Simulation summary

When La2FeCoGe2C (Cm) is calculated with r2SCAN, the occupied C 2p band centre relative to E_F is -3.65 eV.
We ran r2SCAN+rVV10 shifted to the HSE06 gap on Cs2CaPuBr6 (Fm-3m) and found that its static index of refraction (electronic only) is 1.86, its high-frequency dielectric constant is 3.47, its RI at 589 nm is 1.79, its direct absorption edge (α = 1 μm⁻¹) is 1.58 eV, its calculated blueshift of the absorption onset from the bandgap is 0.12 eV and its direct absorption edge (α = 10 μm⁻¹) is 6.63 eV.
When V on Lu's site in zircon-type LuVO4 (I41/amd) (in the growth that favours it most) is calculated with r2SCAN with HSE06 band edges, the defect formation energy at mid-gap is 1.21 eV.
We ran r2SCAN on intermetallic Ta₆Mo₅Au (Immm) and found that its NN Ta–Mo separation is 2.74 angstrom and its NN Ta–Au separation is 2.85 angstrom.
We ran r2SCAN and r2SCAN+rVV10 on MgZnSe2 (Pmn21) and found that its largest component of the Pockels tensor is 1.16 pm/V, its maximum electro-optic figure of merit n³r is 14.0 pm/V and its highest n³r normalized by the relative permittivity in the field direction is 1.70 pm/V.
When intermetallic Mg₂Ir (I4/mcm) is calculated with r2SCAN, the density of states at the Fermi level is 0.43 per eV per atom.
We ran r2SCAN on ZrPd₇As₂ (zirconium palladium arsenide) (I4/mmm) and found that its resistivity–mean free path product along the worst axis is 30.6 ×10⁻¹⁶ Ω m².
We ran r2SCAN on intermetallic Rh₂GaAl (P4/mmm) and found that its plasma frequency is 4.92 eV, its RMS Fermi velocity is 6.93 ×10⁵ m/s and its λ × ρ_0 is 16.1 ×10⁻¹⁶ Ω m².
We ran r2SCAN with HSE06 band edges on C_O in CaAs₂O₆ (P3̄1m) (remark: further charges may be stable) and found that its (0/-) acceptor level above the valence band is 4.21 eV.
When GaAlP₂ (gallium aluminum phosphide) (I4̄2d) (temperature: 300) is calculated with Boltzmann equation in r2SCAN, the lattice thermal conductivity (κ_xx + κ_yy + κ_zz)/3 at room temperature in r2SCAN is 45.6 W/m-K, the minimum over directions of the lattice thermal conductivity κ_l at room temperature from r2SCAN Boltzmann transport is 45.02 W/m-K, the r2SCAN Boltzmann-transport lattice thermal conductivity anisotropy (highest/lowest direction) at room temperature is 1.04, the average phonon linewidth-to-frequency ratio at room temperature from the Boltzmann transport equation with r2SCAN is 0.46 % and the wave-like tunneling fraction of the lattice thermal conductivity at room temperature from the Boltzmann transport equation with r2SCAN is 0.51 %.
When VFe₂B₄ (vanadium iron boride) (Immm) is calculated with r2SCAN, the NN B–B separation is 1.73 angstrom, the NN Fe–B separation is 2.12 angstrom and the NN V–B separation is 2.27 angstrom.
When AsP (P2₁/m) is calculated with LDA, the DOS within ~0.4 eV of E_F is 0.196 states/eV per atom.
We ran HSE06 on Ni2PTe2 (P63/mmc) and found that its calculated bandgap is 0.00 eV.
When rock-salt scandium antimonide (Fm3̄m) is calculated with r2SCAN+rVV10, the dν/dP of the highest-wavenumber mode is 6.1 cm-1/GPa, the mode Grüneisen parameter γ of the highest optical phonon is 2.03, the minimum of −∂ln ω_i/∂ln V over modes with ω_i ≥ 50 cm-1 is 2.03 and the modulus of volume elasticity is 72 GPa. Experimentally, it has a bulk modulus of 58 GPa (powder, synchrotron X-ray diffraction under pressure).
When NaBa₂AgO₄ (sodium barium silver oxide) (P4/mmm) is calculated with r2SCAN, the V/N is 16.7 Å³ per atom.
We ran r2SCAN with HSE06 band edges on interstitial Dy in monoclinic Dy2O3 (C2/m) (in the growth that favours it most) (remark: further charges may be stable) and found that its defect formation energy at the valence band maximum (q = +3) is -8.88 eV, its defect formation energy at the valence band maximum (q = +2) is -4.32 eV, its defect formation energy at the valence band maximum (q = +1) is 0.53 eV and its defect formation energy at the valence band maximum (q = 0) is 5.93 eV.